{"compound": "MnRh₆Sn", "space_group": "No. 123", "method": "DFT (r2SCAN)", "Sn 5p electron count per atom (filled states)": 2.6, "tin 5p band centre (filled states only, Fermi level at zero) [eV]": -4.41}
{"compound": "CaAcZnGa", "space_group": "No. 216", "method": "DFT (r2SCAN)", "reflectivity (450 nm) [%]": 71, "reflectivity (550 nm) [%]": 65, "reflectivity (633 nm) [%]": 61, "reflectivity (650 nm) [%]": 60}
{"compound": "bcc strontium", "system": "-1.5% biaxial strain parallel to (111)", "method": "r²SCAN+rVV10", "mean atomic volume [Å3/atom]": 53.4, "measured": "unstrained Sr (Fm-3m): volume = 56.32 Å³/atom (diffraction)"}
{"compound": "MnRh6In5", "space_group": "Cmmm", "method": "DFT (r2SCAN)", "mean atomic volume [Å3/atom]": 16.1}
{"compound": "Sr₃MgGeN₄", "space_group": "No. 52", "method": "DFT (r2SCAN)", "mean linear CTE at room temperature [×10⁻⁶ K⁻¹]": 10.4, "mean αL (300–1000 K) [×10⁻⁶ K⁻¹]": 11.7, "full-QHA average linear expansion coefficient α at room temperature [×10⁻⁶ K⁻¹]": 10.8, "Grüneisen parameter γ at room temperature": 1.17, "thermal pressure coefficient at room temperature [MPa/K]": 2.4, "zero-point volume expansion [% of volume]": 0.72}
{"compound": "SrSc₂Te₄", "space_group": "No. 63", "method": "r²SCAN+rVV10", "computed direct gap Eg^dir [eV]": 0.81, "computed energy gap including spin-orbit interaction [eV]": 0.13}
{"compound": "Rb₃Ag₂GaTe₄", "space_group": "No. 14", "system": "temperature: 300", "method": "Boltzmann equation in PET-MAD, on a structure that the potential relaxed and DFT didn't", "mean relative phonon linewidth at room temperature (BTE, machine-learning potential) [%]": 9.81}
{"compound": "β-Al0.25Ga1.75O3/β-Al0.25In0.5Ga1.25O3 on β-Ga2O3(010)", "method": "a dielectric-dependent hybrid + SOC", "remark": "this method failed a lab check: barrier for holes", "VBM of β-Al₀.₂₅Ga₁.₇₅O₃ relative to β-Al₀.₂₅In₀.₅Ga₁.₂₅O₃ [eV]": -0.121}
{"compound": "YAl₃Ge₃", "space_group": "No. 148", "method": "r²SCAN+rVV10", "mass density [g/cm3]": 4.24, "energy relative to competing phases [meV per atom]": 4, "E_coh [eV per atom]": 4.31, "electronic density of states at the Fermi level N(EF) [per eV per atom]": 0.12}
{"compound": "Pb9TiO11", "space_group": "P4", "method": "r²SCAN and r²SCAN+rVV10", "ε(0)": 21.9}
{"compound": "uranium dialuminide", "space_group": "No. 227", "system": "+1.6% [001] uniaxial strain", "method": "PET-OMat-S (machine-learned potential)", "remark": "without LO-TO splitting", "highest optical phonon frequency at Γ [cm⁻¹]": 416}
{"compound": "La₃AgSiS₇", "space_group": "No. 173", "system": "S antisite on the Si site, Δμ at the growth limit of lowest defect ΔHf", "method": "r²SCAN with HSE06 band edges", "defect formation energy of the +2 charge state for EF at the valence band edge [eV]": 0.30, "defect formation energy of the +1 charge state for EF at the valence band edge [eV]": 0.97, "defect formation energy of the 0 charge state for EF at the valence band edge [eV]": 1.98, "defect formation energy of the -1 charge state for EF at the valence band edge [eV]": 3.64, "defect formation energy of the -2 charge state for EF at the valence band edge [eV]": 5.45}
{"compound": "Ca₃Au₄P₂", "space_group": "No. 12", "method": "DFT (r2SCAN)", "mean Bader atomic volume of calcium [Å^3]": 13.4, "mean Bader atomic volume of gold [Å^3]": 26.4, "mean Bader atomic volume of phosphorus [Å^3]": 23.3}
{"compound": "Ti4VRh3", "space_group": "I4/mmm", "method": "DFT (r2SCAN)", "resistivity–mean free path product along the worst axis [×10⁻¹⁶ Ω m²]": 44.1}
{"compound": "Na₂(H₂SeO₃)(SeO₄)·H₂O", "space_group": "No. 36", "method": "DFT (r2SCAN)", "mean atomic volume [Å3/atom]": 11.4}
{"compound": "Ag₂Co₃(P₂O₇)₂", "space_group": "No. 2", "method": "r²SCAN+U shifted to the HSE06 gap", "refractive index at 589 nm at 24° to the c axis": 1.78, "real part of the refractive index at 589 nm with the electric field 17° off the b axis": 1.79, "589 nm refractive index along an indicatrix axis inclined at 28° to a": 1.81}
{"compound": "amorphous aluminum hafnium oxynitride (Hf/(Al+Hf) = 0.46, N/(N+O) = 0.14)", "method": "DFT (r2SCAN)", "remark": "a learned potential made the glass", "low-frequency dielectric constant": 14.804}
{"compound": "CsHgPuSe₃", "space_group": "No. 63", "method": "hybrid DFT (HSE06)", "computed bandgap energy [eV]": 1.81}
{"compound": "ordered Hf₀.₇₅Ti₀.₂₅O₂", "space_group": "No. 2", "system": "substitutional Al on the Ti site", "method": "r²SCAN with HSE06 band edges", "PL band width W(300 K) for electron capture by the 0 state [eV]": 0.65}
{"compound": "Pt3Cu4Zn", "space_group": "Immm", "method": "DFT (r2SCAN)", "orbital-resolved DOS at EF for Pt 5d (eV⁻¹ per Pt atom)": 0.41, "orbital-resolved DOS at EF for Cu 3d (eV⁻¹ per Cu atom)": 0.12, "orbital-resolved DOS at EF for Zn 3d (eV⁻¹ per Zn atom)": 0.011}
{"compound": "GdScO₂", "space_group": "No. 166", "method": "SevenNet-l3i5 (machine-learned potential)", "bulk modulus B [GPa]": 89}
{"compound": "Th₂CBr₃", "space_group": "No. 12", "method": "r²SCAN+rVV10", "effective mass of electrons at an angle of 19° to the crystallographic a axis [m₀]": 1.7, "me*[010] [m₀]": 2.1, "electron effective mass me* at 19° from the (001) normal [m₀]": 7.4}
{"compound": "TiTaCo", "space_group": "No. 69", "system": "+3% biaxial strain parallel to (010)", "method": "DFT (r2SCAN)", "mean atomic volume [Å3/atom]": 15.3}
{"compound": "Pm3̄m HoHg(110) on top of C2/m Sc₂Si₂O₇(110), coincidence cell 2", "method": "r²SCAN+rVV10 with HSE06 band edges", "remark": "this method failed a lab check: a barrier's change between two metals on one substrate; 4f levels left out", "barrier height ΦBn [eV]": 1.29, "barrier height ΦBp [eV]": 5.10}